First-principles data

PET-OMAD-S (machine-learned potential) gives NiAs-type TiAs in P63/mmc a lowest zone-center optical phonon frequency (negative if imaginary) of 180.7 cm-1, a linear CTE α_avg (300 K) of 12.38 10⁻⁶/K, a basal-plane linear expansion coefficient α_⊥ at room temperature of 41.76 10⁻⁶/K, a linear expansion coefficient α_∥c at room temperature of -46.37 10⁻⁶/K, a macroscopic Grüneisen parameter at room temperature of 1.798 and a C_p at room temperature of 46.94 J/(mol K).

DFT-PBEsol gives IrAsSe in P213 a lowest zone-center optical phonon frequency (negative if imaginary) of 116.7 cm-1, a linear CTE α_avg (300 K) of 6.020 10⁻⁶/K, a macroscopic Grüneisen parameter at room temperature of 1.453, a C_p at room temperature of 69.36 J/(mol K) and an entropy at 298.15 K of 84.69 J/(mol K).

DFT-PBEsol predicts that Al2NP in P-4m2 has a lowest zone-center optical phonon frequency (negative if imaginary) of 210.1 cm-1, a linear CTE α_avg (300 K) of 3.693 10⁻⁶/K, a macroscopic Grüneisen parameter at room temperature of 0.646, a C_p at room temperature of 76.12 J/(mol K) and an entropy at 298.15 K of 67.72 J/(mol K).

Measurements on BN (P63mc) find a linear thermal expansion coefficient of 2.7 10⁻⁶/K (wurtzite (w-BN)), a linear thermal expansion coefficient of 2.3 10⁻⁶/K (wurtzite, in the basal plane, 300 K), a linear thermal expansion coefficient of 2.7 10⁻⁶/K (wurtzite, along c, 300 K) and a heat capacity of 16.63 J/(mol K) (wurtzite, 298 K). PET-OMAD-S (machine-learned potential) predicts that w-BN in P63mc has a lowest zone-center optical phonon frequency (negative if imaginary) of 446.0 cm-1, a linear CTE α_avg (300 K) of 1.838 10⁻⁶/K, a basal-plane linear expansion coefficient α_⊥ at room temperature of 1.581 10⁻⁶/K, a linear expansion coefficient α_∥c at room temperature of 2.353 10⁻⁶/K, a macroscopic Grüneisen parameter at room temperature of 0.836 and a C_p at room temperature of 17.088 J/(mol K).

As measured, NiAs (P63/mmc) at ambient pressure has a standard entropy of 45.38 J/(mol K) (single crystal, 298.15 K). DFT-PBEsol predicts that nickeline (NiAs) in P63/mmc (under 2 GPa) has a lowest zone-center optical phonon frequency (negative if imaginary) of 120.2 cm-1, a linear CTE α_avg (300 K) of 11.26 10⁻⁶/K, a macroscopic Grüneisen parameter at room temperature of 1.925, a C_p at room temperature of 48.46 J/(mol K) and an entropy at 298.15 K of 65.44 J/(mol K).

DFT-PBEsol predicts that sulvanite NbCu3Se4 in P-43m has a lowest zone-center optical phonon frequency (negative if imaginary) of 73.01 cm-1, a linear CTE α_avg (300 K) of 11.75 10⁻⁶/K, a macroscopic Grüneisen parameter at room temperature of 0.791, a C_p at room temperature of 189.44 J/(mol K) and an entropy at 298.15 K of 280.80 J/(mol K).

PET-OMAD-S (machine-learned potential) predicts that zhangpeishanite (BaFCl) (under 1.5 GPa) has a lowest zone-center optical phonon frequency (negative if imaginary) of 79.02 cm-1, a linear CTE α_avg (300 K) of 22.20 10⁻⁶/K, a basal-plane linear expansion coefficient α_⊥ at room temperature of 22.98 10⁻⁶/K, a linear expansion coefficient α_∥c at room temperature of 20.65 10⁻⁶/K, a macroscopic Grüneisen parameter at room temperature of 1.969 and a C_p at room temperature of 73.50 J/(mol K).

DFT-PBEsol predicts that layered RhLiO2 in R-3m has a lowest zone-center optical phonon frequency (negative if imaginary) of 147.8 cm-1, a linear CTE α_avg (300 K) of 15.70 10⁻⁶/K, a basal-plane linear expansion coefficient α_⊥ at room temperature of 10.34 10⁻⁶/K, a linear expansion coefficient α_∥c at room temperature of 26.44 10⁻⁶/K, a macroscopic Grüneisen parameter at room temperature of 1.721 and a C_p at room temperature of 79.28 J/(mol K).

DFT-PBEsol gives Ga2IrLi in Fm-3m (under 3 GPa) a lowest zone-center optical phonon frequency (negative if imaginary) of 158.5 cm-1, a linear CTE α_avg (300 K) of 11.28 10⁻⁶/K, a macroscopic Grüneisen parameter at room temperature of 1.835, a C_p at room temperature of 93.16 J/(mol K) and an entropy at 298.15 K of 128.64 J/(mol K).

When LiO (P63/mmc) is measured, the heat capacity is 16.88 cal/(mol K) for Li2O2 (298 K). PET-OMAD-S (machine-learned potential) predicts that hexagonal LiO in P63/mmc has a lowest zone-center optical phonon frequency (negative if imaginary) of 132.3 cm-1, a linear CTE α_avg (300 K) of 24.38 10⁻⁶/K, a basal-plane linear expansion coefficient α_⊥ at room temperature of 28.43 10⁻⁶/K, a linear expansion coefficient α_∥c at room temperature of 16.27 10⁻⁶/K, a macroscopic Grüneisen parameter at room temperature of 1.464 and a C_p at room temperature of 2.294 k_B per atom.

In experiments on VLaO4 (P21/c), the linear thermal expansion coefficient is 9.74 10⁻⁶/K (303 to 1173 K, high-temperature powder XRD). DFT-PBEsol gives tetragonal VLaO4 in I41/amd a lowest zone-center optical phonon frequency (negative if imaginary) of 80.52 cm-1, a linear CTE α_avg (300 K) of 3.300 10⁻⁶/K, a macroscopic Grüneisen parameter at room temperature of 0.527, a C_p at room temperature of 114.00 J/(mol K) and an entropy at 298.15 K of 127.56 J/(mol K).

PET-OMAD-S (machine-learned potential) predicts that BaScGeH in P-6m2 has a lowest zone-center optical phonon frequency (negative if imaginary) of 103.6 cm-1, a linear CTE α_avg (300 K) of 18.15 10⁻⁶/K, a basal-plane linear expansion coefficient α_⊥ at room temperature of 5.073 10⁻⁶/K, a linear expansion coefficient α_∥c at room temperature of 44.31 10⁻⁶/K, a macroscopic Grüneisen parameter at room temperature of 1.503 and a C_p at room temperature of 83.84 J/(mol K).

PET-OMAD-S (machine-learned potential) gives antiperovskite CdCNi3 in Pm-3m a lowest zone-center optical phonon frequency (negative if imaginary) of 133.0 cm-1, a linear CTE α_avg (300 K) of 10.40 10⁻⁶/K, a macroscopic Grüneisen parameter at room temperature of 1.910, a C_p at room temperature of 109.00 J/(mol K) and an entropy at 298.15 K of 140.60 J/(mol K).

DFT (LDA) predicts that Ga2RhLi in Fm-3m has a lowest zone-center optical phonon frequency (negative if imaginary) of 172.7 cm-1, a linear CTE α_avg (300 K) of 13.84 10⁻⁶/K, a macroscopic Grüneisen parameter at room temperature of 1.918, a C_p at room temperature of 93.44 J/(mol K) and an entropy at 298.15 K of 125.64 J/(mol K).

Experiment gives ZrB2 (P6/mmm) at ambient pressure a linear thermal expansion coefficient of 6.9 10⁻⁶/K (ceramic, 298 to 1273 K), a linear thermal expansion coefficient of 5.9 10⁻⁶/K (along c, 300 K, high-temperature X-ray powder diffraction) and a heat capacity of 48.6 J/(mol K) (298 K). Experiment gives ZrB2 (hexagonal, P6/mmm) at ambient pressure a linear thermal expansion coefficient of 6.8 10⁻⁶/K (in the basal plane, 298 to 1273 K). PET-OMAD-S (machine-learned potential) predicts that AlB2-type ZrB2 in P6/mmm (at 5 GPa) has a lowest zone-center optical phonon frequency (negative if imaginary) of 454.9 cm-1, a linear CTE α_avg (300 K) of 5.524 10⁻⁶/K, a basal-plane linear expansion coefficient α_⊥ at room temperature of 3.827 10⁻⁶/K, a linear expansion coefficient α_∥c at room temperature of 8.918 10⁻⁶/K, a macroscopic Grüneisen parameter at room temperature of 1.413 and a C_p at room temperature of 49.08 J/(mol K).

DFT-PBEsol gives AlRu in P63/mmc a lowest zone-center optical phonon frequency (negative if imaginary) of 90.34 cm-1, a linear CTE α_avg (300 K) of 10.13 10⁻⁶/K, a basal-plane linear expansion coefficient α_⊥ at room temperature of 9.321 10⁻⁶/K, a linear expansion coefficient α_∥c at room temperature of 11.75 10⁻⁶/K, a macroscopic Grüneisen parameter at room temperature of 2.225 and a C_p at room temperature of 47.16 J/(mol K).

DFT-PBEsol gives ordered Ga0.5Al0.5N in R-3m a lowest zone-center optical phonon frequency (negative if imaginary) of 194.6 cm-1, a linear CTE α_avg (300 K) of 8.814 10⁻⁶/K, a basal-plane linear expansion coefficient α_⊥ at room temperature of 8.821 10⁻⁶/K, a linear expansion coefficient α_∥c at room temperature of 8.799 10⁻⁶/K, a macroscopic Grüneisen parameter at room temperature of 1.926 and a C_p at room temperature of 36.86 J/(mol K).

In experiments on VB2 (P6/mmm), the linear thermal expansion coefficient is 7.6 10⁻⁶/K, the linear thermal expansion coefficient is 4.7 10⁻⁶/K (in the basal plane, 300 K, high-temperature X-ray powder diffraction), the linear thermal expansion coefficient is 7.5 10⁻⁶/K (293 to 1273 K) and the heat capacity is 46.98 J/(mol K) (298 K). DFT-PBE predicts that hexagonal VB2 has a lowest zone-center optical phonon frequency (negative if imaginary) of 467.6 cm-1, a linear CTE α_avg (300 K) of 5.782 10⁻⁶/K, a basal-plane linear expansion coefficient α_⊥ at room temperature of 3.533 10⁻⁶/K, a linear expansion coefficient α_∥c at room temperature of 10.28 10⁻⁶/K, a macroscopic Grüneisen parameter at room temperature of 1.499 and a C_p at room temperature of 46.47 J/(mol K).

When SiC (6-layer polytype, P63mc) is measured, the linear thermal expansion coefficient is 2.255 10⁻⁶/K (along c, 300 K, capacitive dilatometry). When SiC (hexagonal, P63mc) is measured, the linear thermal expansion coefficient is 4.5 10⁻⁶/K (in the basal plane, average over temperature). When SiC (phase not stated) is measured, the linear thermal expansion coefficient is 4.8 10⁻⁶/K (273 to 1273 K, CVD), the Grüneisen parameter is 0.76 (300 K) and the heat capacity is 28 J/(mol K) (ceramic, 298 K, sintered). PET-OMAD-S (machine-learned potential) predicts that SiC in P3m1 has a lowest zone-center optical phonon frequency (negative if imaginary) of 161.0 cm-1, a linear CTE α_avg (300 K) of 2.472 10⁻⁶/K, a basal-plane linear expansion coefficient α_⊥ at room temperature of 2.199 10⁻⁶/K, a linear expansion coefficient α_∥c at room temperature of 3.018 10⁻⁶/K, a macroscopic Grüneisen parameter at room temperature of 0.721 and a C_p at room temperature of 27.36 J/(mol K).

In the lab, ZnKF3 (Pm-3m) shows a linear thermal expansion coefficient of 15 10⁻⁶/K (295 K, X-ray diffraction). DFT-PBE predicts that perovskite ZnKF3 in Pm-3m has a lowest zone-center optical phonon frequency (negative if imaginary) of 115.4 cm-1, a linear CTE α_avg (300 K) of 16.30 10⁻⁶/K, a macroscopic Grüneisen parameter at room temperature of 1.296, a C_p at room temperature of 116.25 J/(mol K) and an entropy at 298.15 K of 155.45 J/(mol K).

Measurements on MoCaO4 (I41/a) find a linear thermal expansion coefficient of 15.9 10⁻⁶/K (scheelite, polycrystal, 298 to 1123 K, dilatometry), a Grüneisen parameter of 0.884 (293 K, Hill average from single-crystal elastic constants), a heat capacity of 114.3 J/(mol K) (298.15 K, low-temperature calorimetry) and a standard entropy of 122.6 J/(mol K) (single crystal, 298 K). DFT-PBEsol predicts that powellite (MoCaO4) has a lowest zone-center optical phonon frequency (negative if imaginary) of 103.1 cm-1, a linear CTE α_avg (300 K) of 12.48 10⁻⁶/K, a macroscopic Grüneisen parameter at room temperature of 1.246, a C_p at room temperature of 115.08 J/(mol K) and an entropy at 298.15 K of 123.12 J/(mol K).

PET-OMAD-S (machine-learned potential) gives Al3Mo2 in I4/mmm a lowest zone-center optical phonon frequency (negative if imaginary) of 135.1 cm-1, a linear CTE α_avg (300 K) of 8.717 10⁻⁶/K, a macroscopic Grüneisen parameter at room temperature of 1.546, a C_p at room temperature of 112.40 J/(mol K) and an entropy at 298.15 K of 125.10 J/(mol K).

DFT-PBEsol gives CuK2P in Cmcm a lowest zone-center optical phonon frequency (negative if imaginary) of 75.66 cm-1, a linear CTE α_avg (300 K) of 29.10 10⁻⁶/K, a macroscopic Grüneisen parameter at room temperature of 1.403, a C_p at room temperature of 98.40 J/(mol K) and an entropy at 298.15 K of 155.00 J/(mol K).

PET-OMAD-S (machine-learned potential) gives Mo2TiNb in Fm-3m a lowest zone-center optical phonon frequency (negative if imaginary) of 151.8 cm-1, a linear CTE α_avg (300 K) of 7.548 10⁻⁶/K, a macroscopic Grüneisen parameter at room temperature of 1.655, a C_p at room temperature of 94.60 J/(mol K) and an entropy at 298.15 K of 124.48 J/(mol K).